At the r²SCAN+U level, the lead cobalt fluoride PbCoF4 (space group I41/a) shows a sizes of spin moments (with spin-orbit coupling, Co) of 2.57 μB.

According to r²SCAN shifted to the HSE06 gap, the lithium rhenium oxide Li6ReO6 (space group P-1) has a refractive index at 589 nm (at 38° from b) of 1.17, a refractive index at 589 nm (at 47° from c) of 1.18 and a refractive index at 589 nm (at 23° from a) of 1.67.

According to DFT (r2SCAN), intermetallic Mg2ScNi3 (space group P4/mmm) has a theoretical band gap of 0.0 eV.

According to r²SCAN+rVV10, the (101) surface of Ti2NbZn (space group I4/mmm) has a work function of 3.9 eV.

At the PET-OMAD-S (machine-learned potential) level, Na3In3SeS5 (space group P31m) (at 1 GPa) (remark: without LO-TO splitting) shows a highest zone-center phonon frequency of 279 cm-1.

According to HSE12s, CFe3N5Ti3 (space group P3m1) has a largest spin moment on one atom of 4.068 μB.

At the DFT (r2SCAN) level, amorphous Fe–Ta–Nb–P alloy (63 at.% Fe, 14 at.% Ta, 8 at.% Nb and 15 at.% P) (remark: a learned potential made the glass) shows a density of 9.205 g/cm³, a mean coordination of 12.375, a mean bond length of 2.658 Å and a formation energy of -0.109 eV/atom.

At the DFT (r2SCAN) level, intermetallic IrAl5 (space group I4/mcm) shows a nearest neighbours (Ir–Al) of 2.42 Å.

At the r²SCAN+rVV10 level, AsBiSe3 (space group P21/m) shows a theoretical least direct gap of 0.91 eV and a theoretical band gap with spin-orbit coupling of 0.43 eV.

According to DFT (r2SCAN), the gadolinium gallium oxide GdGaO3 (space group R-3c) has a nearest neighbours (Ga–O) of 1.97 Å and a nearest neighbours (Gd–O) of 2.27 Å.

According to DFT (r2SCAN), LaNi4Al8 (space group I4/mmm) has an elastic constant (C11) of 279 GPa, an elastic constant (C12) of 57.0 GPa, an elastic constant (C13) of 56.7 GPa, an elastic constant (C33) of 254 GPa, an elastic constant (C44) of 75.2 GPa and an elastic constant (C66) of 82.1 GPa.

According to r²SCAN+rVV10, GeIn4S8Sn (space group R3m) (remark: has imaginary modes; without LO-TO splitting) has a highest zone-center phonon frequency of 307 cm-1.

At the DFT (r2SCAN) level, CdGePSb (space group P1) (P1 order with 58% unlike pairs) shows a volume of 27 Å³/atom.

At the DFT (r2SCAN) level, CaWO4 (space group P21/c) shows an energy above hull of 141 meV/atom, a cohesive energy of 6.30 eV/atom, a density of 6.19 g/cm³ and a formation energy with spin-orbit coupling of -2.725 eV/atom. As measured, CaWO4 (I41/a) has a formation enthalpy of -2.837 eV/atom (298 K). As measured, CaWO4 (scheelite, I41/a) has a density of 6.06 g/cm³ (298 K).

At the revTPSS level, Ge3NaP3 (space group Pmc21) shows a volume of 23 Å³/atom. In the lab, it shows a volume of 22.51 Å³/atom (93 K, diffraction).

According to DFT (r2SCAN), CrMnIr6 (space group P-6m2) has a theoretical band gap with spin-orbit coupling of 0.00 eV.

According to SevenNet-l3i5 (machine-learned potential), PdFe4Co4Ni (space group P4mm) has a formation energy of -0.1 eV/atom.

According to DFT (r2SCAN), GeSi7 (space group P1) has a shear modulus of 67 GPa and a Young's modulus of 163 GPa.

At the DFT (r2SCAN) level, B2Ba2O6Zn (space group C2/m) shows a mean Bader charge (Ba) of 1.61 e, a mean Bader charge (Zn) of 1.42 e, a mean Bader charge (B) of 2.38 e and a mean Bader charge (O) of -1.57 e.

According to r²SCAN with spin–orbit coupling, n-type carriers in silver copper gallium oxide AgCuGa2O4 (space group P-6m2) (remark: The undoped crystal's own electrons and holes change the coefficient by 10 μV/K or more up to 10¹⁸ per cm³ at 600 K and up to 10¹⁹ at 900 K, and the second set's often at heavier doping and lower temperature too. Those values hang on the gap, and on giving electrons and holes the same relaxation time. r2SCAN usually makes a gap too narrow. HSE06 gives these bands a gap of 1.64 eV) has a Seebeck coefficient at 600 K (doping 1e+18 per cm³) of -409 μV/K, a Seebeck coefficient at 600 K (doping 1e+19 per cm³) of -294 μV/K and a Seebeck coefficient at 600 K (doping 1e+20 per cm³) of -122 μV/K.

At the DFT (r2SCAN) level, ZnSiN2 (space group I-42d) shows a rms displacement along one axis at 298 K (Zn) of 0.066 Å, a rms displacement along one axis at 298 K (Si) of 0.051 Å and a rms displacement along one axis at 298 K (N) of 0.059 Å.

According to DFT (r2SCAN), Sc substituting for Ta in Ta2Nb2Ru (space group I4/mmm) (1 in 10) has a lattice constant a of 3.216 Å, a lattice constant c of 16.48 Å, a mean distance from the doped site to its 14 nearest neighbours of 3.012 Å and a change in volume per atom of 0.419 %.

According to DFT (r2SCAN), intermetallic MgRhAl3 (space group Pnma) has a unscreened plasma energy of free electrons of 4.44 eV, a least unscreened plasma energy over polarisations of 3.46 eV, a lowest plasmon of 16.55 eV, a plasmonic quality −ε1/ε2 at 633 nm of 0.45, a sunlight absorbed by an opaque piece of 32 % and a daylight through a 10 nm film of 20 %.

According to HSE06 with spin–orbit coupling, n-type carriers in Bi2O12S3 (space group C2/c) (remark: The electrons are so heavy that they may hop rather than move in bands, which the calculation assumes) has a highest power factor over relaxation time (300 K) of 5.6 ×10¹⁰ W/(m K² s), a highest power factor over relaxation time (600 K) of 8.6 ×10¹⁰ W/(m K² s) and a highest power factor over relaxation time (900 K) of 10 ×10¹⁰ W/(m K² s).